First-principles data

Compound & Space group & Case & Theory & Remark & Result & experiment \\
\hline
defect chalcopyrite CdGa$_2$S$_4$ & - & - & DFT (LDA) & - & hole mass (harmonic mean over directions) 0.412 m_e & hole mass 0.59 m_e (single crystal, 10 K, analysis of measured exciton spectra) \\
orthorhombic N$_3$S$_4$Cl & Cmcm, orthorhombic & - & r2SCAN+D4 & - & density 1.97 g/cm³; energy above competing phases 415 meV/atom & - \\
wurtzite ZnS & - & under biaxial strain of -0.8% in the (0001) plane & PET-OMat-S (machine-learned potential) & - & energy relative to the unstrained cell 1.234 meV/atom; mean in-plane stress, positive in tension -1.217 GPa & - \\
hexagonal K$_3$Bi & P6$_3$/mmc, hexagonal & - & hybrid DFT (HSE06) & - & formation energy -0.44 eV/atom & formation enthalpy -54.1 kcal/mol (Na3Bi type, 298 K) \\
layered perovskite Sr2MoO4 & I4/mmm & - & r2SCAN+rVV10 & - & width of the clear window above the lowest plasmon 0.16 eV; width of the hyperbolic range of photon energy 1.50 eV; chroma C* 30; lightness L* 57; redness a* -9; yellowness b* 29 & - \\
orthorhombic CaCuPt$_2$O$_6$ & Cmmm, orthorhombic & - & DFT (r2SCAN) & - & density 8.48 g/cm³; energy above competing phases -7 meV/atom; cohesive energy 4.69 eV/atom & - \\
tetragonal NbRuPtTi & P4mm, tetragonal & - & DFT (PBEsol) & - & calculated band gap 0.00 eV & - \\
CaAl2Si2-type BaCd$_2$As$_2$ & P-3m1, trigonal & - & hybrid DFT (HSE06) & - & calculated least direct gap 0.92 eV; density 6.14 g/cm³ & band gap 0.73 eV (powder, photoluminescence) \\
L12 Ti$_3$Al & Pm-3m, cubic & - & DFT (LDA) & - & density of states within about 0.4 eV of the Fermi level 1.117 states/eV per atom & - \\
tetragonal ZrNi$_2$Si$_2$ & I4/mmm, tetragonal & - & DFT (PBEsol) & - & phonon-limited resistivity at 300 K along the best direction 8.51 μΩ cm; ratio of the highest to the lowest resistivity by direction 1.79; resistivity at 300 K of a square wire 8 nm wide 16.6 μΩ cm & - \\
hexagonal Pt$_5$Sn & P-62m, hexagonal & - & DFT (r2SCAN) & - & density 18.93 g/cm³; energy above competing phases 64 meV/atom; cohesive energy 5.48 eV/atom; states at Fermi level 0.71 per eV per atom & - \\
cubic Ba$_2$CaTeO$_6$ & Fm-3m, cubic & at a pressure of 6 GPa & DFT (PBEsol) & - & static dielectric constant 15.6 & - \\
trigonal Li$_2$NiAt$_6$ & P-31m, trigonal & - & DFT (r2SCAN) & - & magnetic moment 0.00 μB/atom & - \\
hexagonal SrGa$_2$ & P6/mmm, hexagonal & - & SCAN & doubtful: it includes the strain energy of another functional's geometry & formation energy -0.60 eV/atom & - \\
alpha-Ta$_2$C & - & - & RPBE & - & calculated band gap 0.00 eV & band gap 0 eV (a metal, no gap) \\
trigonal K$_2$Cd$_3$BH$_4$ & P3, trigonal & - & r2SCAN+rVV10 & - & formation energy -0.26 eV/atom & - \\
tetragonal MoCoRhCu & I-4m2, tetragonal & - & revPBE & doubtful: it includes the strain energy of another functional's geometry & formation energy 0.14 eV/atom & - \\
Rb3As7 & Cc & - & r2SCAN+rVV10 & - & volume 34.4 Å³/atom & Rb3As7 (P21/c): volume 33.38 Å³/atom (diffraction) \\
CuMnF5 & P-1 & - & r2SCAN+U & - & largest atomic moment 3.31 μB; magnetisation 0.00 T; lead of parallel spins over the best other order -25 meV per magnetic atom & - \\
trigonal ordered Si$_{0.5}$Sn$_{0.5}$ & P3m1, trigonal & - & PET-OMAD-S (machine-learned potential) & without LO-TO splitting & highest zone-center phonon 435 cm-1 & - \\
rhombohedral LaRu$_2$Al & R-3m, rhombohedral & - & DFT (r2SCAN) & the magnetic order is undecided & largest atomic moment 0.75 μB; magnetisation 0.21 T; size of the spin polarisation at Fermi level 23 %; lead of parallel spins over the best other order 0.1 meV per magnetic atom & - \\
Th2BeAl2Si & Imm2 & - & DFT (r2SCAN) & - & calculated band gap 0.00 eV & - \\
trigonal Te & P3$_1$21, trigonal & (10-11) slab, d$_{slab}$ = 11.6 Å & MACE-MPA-0 (machine-learned potential) & doubtful & surface energy 0.37 J/m2 & - \\
trigonal SrAlSiH & P3m1, trigonal & -2.25% biaxial (0001) strain at constant perpendicular cell length & PBE0@PBE & - & calculated band gap 1.69 eV & unstrained SrAlSiH (P3m1): optical gap 0.63 eV (at an unstated temperature, by optical absorption) \\
trigonal LaThPd$_2$P$_2$ & P-3m1, trigonal & - & DFT (r2SCAN) & - & density 8.58 g/cm³; cohesive energy 5.52 eV/atom; states at Fermi level 0.563 per eV per atom & - \\
orthorhombic Y$_2$NiAu & Amm2, orthorhombic & - & DFT (r2SCAN) & - & formation energy -0.64 eV/atom & - \\
Hf2ZrSe6 & C2/m & sheet, 2 layers & HSE06@PBE & - & surface ionization energy 5.88 eV & - \\
3C-SiC & F-43m & at 3 GPa & DFT (PBEsol) & - & lattice constant a 4.340 Å; density 3.258 g/cm³; mean distance to the nearest neighbour 1.879 Å; shortest distance from Si to its first shell of neighbours 1.879 Å; longest distance from Si to its first shell of neighbours 1.879 Å; change in volume -1.314 % & SiC (3C, F-43m) at ambient pressure: a = 4.36 Å (298 K); SiC (β, F-43m) at ambient pressure: density 3.18 g/cm³ (298 K, whisker) \\
tetragonal B$_2$AlAs$_3$ & I-4m2, tetragonal & - & PET-OMAD-S (machine-learned potential) & - & elastic constant C44 75.72 GPa; Poisson's ratio (Hill average) 0.253; Vickers hardness (empirical estimate) 9.372 GPa; longitudinal speed of sound in a polycrystal 6.380 km/s; transverse speed of sound in a polycrystal 3.670 km/s; elastic Debye temperature 477.4 K & - \\
rhombohedral NaNCO & R3m, rhombohedral & +2% biaxial (0001) strain at constant perpendicular cell length & DFT (r2SCAN) & - & electron effective mass 0.64 m_e & - \\
orthorhombic Ba$_2$YInS$_5$ & Cmc2$_1$, orthorhombic & - & r2SCAN+rVV10 & - & density 4.45 g/cm³; energy above competing phases 5 meV/atom; cohesive energy 5.03 eV/atom & - \\
tetragonal Sr$_2$Cu$_2$CoO$_2$S$_2$ & I4/mmm, tetragonal & - & DFT (r2SCAN) & - & largest atomic moment 2.39 μB; magnetisation 0.00 T; lead of parallel spins over the best other order -208 meV per magnetic atom & ordered moment 3.81 μB (for Co, powder neutron diffraction) \\